Nd4N2Te3 [Pnma], at 300 K by r2SCAN+rVV10 => κL along a in a single 100 nm grain 0.79 W m⁻¹ K⁻¹, b-axis κph within one 100 nm crystallite 1.4 W m⁻¹ K⁻¹, c-axis lattice thermal conductivity of a single 100 nm grain 0.80 W m⁻¹ K⁻¹
V3Pd5 [Cmmm] by DFT (r2SCAN) => DOS(EF) 0.99 per eV per atom
dihydroxyaluminum sodium carbonate [Imma] by DFT (r2SCAN) => average volume per atom 10 Å³/atom; vs experiment: volume = 9.84 Å³/atom (diffraction)
CaLa3Mg2 [P4/mmm] by DFT (r2SCAN) => orbital-resolved DOS at EF for Ca 3d (eV⁻¹ per Ca atom) 0.21, orbital-resolved DOS at EF for La 5d (eV⁻¹ per La atom) 0.99, orbital-resolved DOS at EF for La 4f (eV⁻¹ per La atom) 0.060
CaYCuS3 [Pnma] by DFT (r2SCAN) => energy above hull (E_hull) 20 meV atom⁻¹, E_coh 5.04 eV per atom, D_calc 3.75 g cm⁻³
ordered Fe2Ga0.5Al2.5 [Pmmm] by DFT (r2SCAN) => current spin polarization (I_maj − I_min)/(I_maj + I_min) 0.00 %, ωp,min over all directions 1.75 eV, intraband plasma frequency maximised over crystal directions 2.75 eV, resistivity–MFP product 29.3 10⁻¹⁶ Ω m², ρ × λ (best axis) 20.2 10⁻¹⁶ Ω m², resistivity scaling figure of merit ρ0 × λ (worst axis) 49.6 10⁻¹⁶ Ω m²
lithium hexafluorohafnate [P-31m] by DFT (r2SCAN) => modulus of rigidity (G) 42.7 GPa, Young's modulus E 106 GPa, Poisson's ratio ν 0.24, D_calc 5.21 g cm⁻³, modulus of hydrostatic compression 66.4 GPa, A^U 0.37
BaRhGe [P4/nmm] by r2SCAN+rVV10 => R at λ = 450 nm 37 %, R at λ = 550 nm 36 %, R at λ = 633 nm 46 %, R at λ = 650 nm 48 %
Sc2FeIn8 [P4/mmm] by DFT (r2SCAN) => largest on-site spin moment (sphere-integrated) 2.48 Bohr magnetons
AgAsTeO6 [P-31c], Si dopant on an As site by r2SCAN with HSE06 band edges (remark: further charges may be stable) => photoluminescence linewidth at room temperature for recombination of a conduction-band electron with the defect in charge state 0 0.34 eV
Au8GeSb2 [C2/m] by DFT (r2SCAN) => R at λ = 450 nm 70 %, R at λ = 550 nm 75 %, R at λ = 633 nm 75 %, R at λ = 650 nm 75 %
Sr4CrTiV2O12 [Cmmm] by r2SCAN+U => bulk modulus B0 185 GPa
Pr2Pd4P3 [I-4m2] by isotropic Eliashberg theory in r2SCAN => isotropic Migdal–Eliashberg critical temperature 0.0 K
Y4SiSbSe2 [P2/m] by r2SCAN+rVV10 => silicon electric field gradient (Vzz) 0.30 ×10²¹ V/m², η of the EFG at Si 0.03, antimony electric field gradient (Vzz) 2.02 ×10²¹ V/m², η of the EFG at Sb 0.49, magnitude of e²qQ/h at the Sb site 26.5 MHz, highest nuclear quadrupole resonance frequency of antimony 7.63 MHz
ordered AlAs0.6Sb0.4 [Imm2], +1% biaxial strain in the (001) plane by DFT (PBEsol) => calculated bandgap 0.7 eV
CsNiI3 [P6_3/mmc], (10-11) face, terminated by I (out of CsI), with Ni, CsI and 2 I beneath, from the bulk band edges by r2SCAN+U+rVV10 => E_vac − E_VBM 5.8 eV